| compound | symmetry | system | method | remark | computed electronic band gap [eV] | observed |
|---|---|---|---|---|---|---|
| AlAsGa$_3$N$_3$ | R3m | at the lattice parameters of Ga$_3$AlN$_3$P | HISS | - | 0.78 | - |
| CoCuMgO$_4$ | Imma | - | DFT-HSE06 | - | 2.26 | - |
| Gd$_4$In$_{20}$Ni$_{11}$ | C2/m | - | DFT-r2SCAN | - | 0.00 | - |
| InSe$_3$ | Cmcm | - | rev-vdW-DF2 | - | 0.00 | - |
| Nb$_5$Si$_3$ | I4/mcm | [100] axis strained uniaxially by +3% | HISS | - | 0.00 | unstrained Nb5Si3 (I4/mcm): band gap = 0 eV (metallic, no gap) |
| As$_5$Ga$_6$P (100) surface | C2 | t$_{film}$ = 6.0 Å | DFT-HSE06 | - | 0.91 | - |
| CuMoO$_4$ | Cmcm | [100] axis strained uniaxially by +1.6% | GW (G0W0 from HSE06) | - | 5.09 | - |
| rhombohedral AlLaO$_3$ | R$\bar{3}$c | - | DFT-HSE06 | - | 5.31 | band gap = 5.6 eV (perovskite) |
| AgAuO$_4$Pt | Imma | - | DFT-HSE06 | - | 0.86 | - |
| C32H26O6 | P-1 | - | DFT-HSE06 | - | 2.99 | - |
| Co1 Na2 O6 Pt2 | C2/m, No. 12 | - | DFT-HSE06 | - | 3.11 | - |
| CdNa$_2$S$_2$Se$_2$Sn | C2 | - | DFT-HSE06 | - | 2.40 | - |
| Bi$_2$ClCrSe$_4$ | C2/m | - | DFT-HSE06 | - | 1.50 | - |
| Au$_3$Bi$_2$Pd$_4$ | C2/m | - | DFT-r2SCAN | - | 0.00 | - |
| O$_6$PtSbSr$_2$ | C2/m | - | DFT-HSE06 | - | 1.78 | - |
| Mg2SiO4 | Cmc21 | - | DFT-HSE06 | - | 6.75 | Mg2SiO4 (forsterite, Pnma): band gap = 8.8 eV (298 K, approximate value) |
| Cs$_3$LiSi$_4$ | Pnma | - | DFT-HSE06 | - | 1.87 | - |
| AlNi$_2$Ta$_2$ | P4/mbm | - | DFT (LDA) | - | 0.00 | - |
| AlCNSi | Pmn2$_1$ | - | DD-r2SCANH | - | 4.63 | - |
| Hf2CoNi | Amm2 | - | OFR2 | - | 0.00 | - |
| CrNb2Se6 | P-1 | - | DFT-HSE06 | - | 0.00 | - |
| Hg$_2$SSe | P2$_1$/m | - | DSH | - | 2.21 | - |
| AlInP2 | Cm | - | DFT-HSE06 | - | 2.37 | Al0.5In0.5P (alloy, F-43m): smallest direct gap = 2.69 eV (film, 5 K) |
| CsS$_2$Tb | R$\bar{3}$m | - | B1WC | doubtful: the k-points may have missed a band edge, or a crossing of bands | 2.97 | - |